SrNi6Ge4 (No. 187) by r2SCAN → total magnetic moment per atom 0.0 μB per atom
AgNb3O8 (No. 72) by r2SCAN → dimensionless Fröhlich coupling strength for electrons 2.79, stabilisation energy of the electron polaron 191 meV, polaron-renormalized electron effective mass 3.5 m₀, hole Fröhlich parameter αh 4.16, E_bind of the hole polaron 290 meV, effective mass of the hole polaron 13 m₀
BaMg2V2O8 (No. 142) by r2SCAN + SOC → valence-band spin splitting 0.00 meV, spin-splitting parameter α of the valence band 0.00 eV Å, magnitude of the conduction-band spin splitting 0.00 meV, CB spin-splitting coefficient α 0.00 eV Å
GaGeAsSe (P3m1), at 300 K by r2SCAN+rVV10 → κL along a in a single 100 nm grain 12 W/m·K, single-grain lattice thermal conductivity κl (b axis, 100 nm grain) 12 W/m·K, lattice contribution to the thermal conductivity along c within one grain of size 100 nm 0.97 W/m·K
Pd8Cu2S (No. 71) by r2SCAN → reflectivity for light of wavelength 450 nm 55 %, reflectivity for light of wavelength 550 nm 56 %, reflectivity for light of wavelength 633 nm 59 %, reflectivity for light of wavelength 650 nm 60 %
orthorhombic gallium ferrite, V(Fe)⁰, at the Fe-rich extreme by r2SCAN+U → E_form 7.8 eV
Li2CaPbCl6 (No. 146) by r2SCAN shifted to the HSE06 gap → static refractive index n(0) 1.82, high-frequency relative permittivity 3.32, refractive index n (λ = 589 nm) 1.86, long-wavelength Δn 0.025, Δn at 589 nm 0.027, Vd 30
Ba2CaRuSe6 (I4/m) by SevenNet-l3i5 (machine-learned potential) → bulk modulus B 42 GPa
Ni2FeRhO6 (R3), at 600 K by r2SCAN+U → frequency ω at which the normalized cumulative κL reaches 50% 86 cm⁻¹, frequency ω at which the normalized cumulative κL reaches 90% 207 cm⁻¹
MnRhTiS4 (No. 8) by HSE06 → calculated band gap in one spin channel 1.42 eV
NaBiTe2 (R-3m) by r2SCAN + SOC → valence-band spin splitting 0.00 meV, spin-splitting parameter α of the valence band 0.00 eV Å, magnitude of the conduction-band spin splitting 0.00 meV, CB spin-splitting coefficient α 0.00 eV Å
CsTlSiS3 (P-1) by r2SCAN+rVV10 → nearest-neighbour Si–S distance 2.08 angstrom, nearest-neighbour Tl–S distance 2.92 angstrom, nearest-neighbour Cs–S distance 3.46 angstrom
NaBr(110) on top of LiAlGe(110) by r2SCAN+rVV10 → work of separation W_sep 0.638 J/m², shortest film–substrate distance 2.54 angstrom, interface dipole Δ -1.04 eV
CuAu-I ordered InGaAs2 (No. 115), Sn(In)-Si(Ga), ordered alloy structure by r2SCAN → E_bind (Si(Ga)⁺ + Sn(In)⁺ -> (Si(Ga)-Sn(In))²⁺, isolated defects minus complex) -0.26 eV
trigonal SiO2(10-10) with a cubic C(110) overlayer, coincidence cell 3 by r2SCAN+rVV10 with HSE06 band edges → VBO (C relative to SiO2) 2.65 eV, CBO (C relative to SiO2) 0.0949 eV
MgScGa6 (No. 123) by AM05 → D(E) averaged from about 0.2 eV below to about 0.2 eV above EF 0.460 states/eV per atom
KInAs (C2/m) by r2SCAN → volume per atom 31 Å³ per atom
Ti4CoAu (P4/mmm) by PBEsol+DMFT → largest persistent d-electron local moment in the paramagnet 0.346 μB, largest unscreened (instantaneous) d-shell local moment 1.671 μB, quasiparticle mass renormalisation 1.361
La3Y7 (No. 12) by r2SCAN → plasma frequency ωp 1.85 eV, root-mean-square Fermi velocity 1.99 ×10⁵ m/s, figure of merit ρ0λ 30.5 ×10⁻¹⁶ Ω m², ħω_p,min 1.30 eV, maximum Drude plasma frequency 2.15 eV, resistivity–mean free path product along the best axis 21.6 ×10⁻¹⁶ Ω m²
EuMg3Ge3 (No. 63) by r2SCAN → 4p-projected electron count per Ge site in the occupied bands 3.7, centre of gravity of the occupied Ge 4p states with respect to the Fermi energy -3.05 eV
A15 Mo3Al by r2SCAN+rVV10 → calculated VBM–CBM gap 0.0 eV; vs lab value: band gap = 0 eV (a metal, no gap)
NiSi2(001)/Si(001) interface with Ti substituted for Ni, areal density 1.69 × 10¹⁴ cm⁻² by HSE06 (remark: another sort of site lies lower; an idealized interface; the same calculation in r2SCAN failed its lab check) → electron barrier height 0.28 eV, valence-band Schottky barrier 0.87 eV
Ta4AlC3 MAX phase by derived from r2SCAN and from the RPA on formation and cohesion (on r2SCAN's orbitals) → formation energy difference (RPA − DFT) -0.032 eV per atom
CaGa2SiP3N (No. 8) by OFR2 → reciprocal of the direction-averaged inverse hole effective mass 0.601 m₀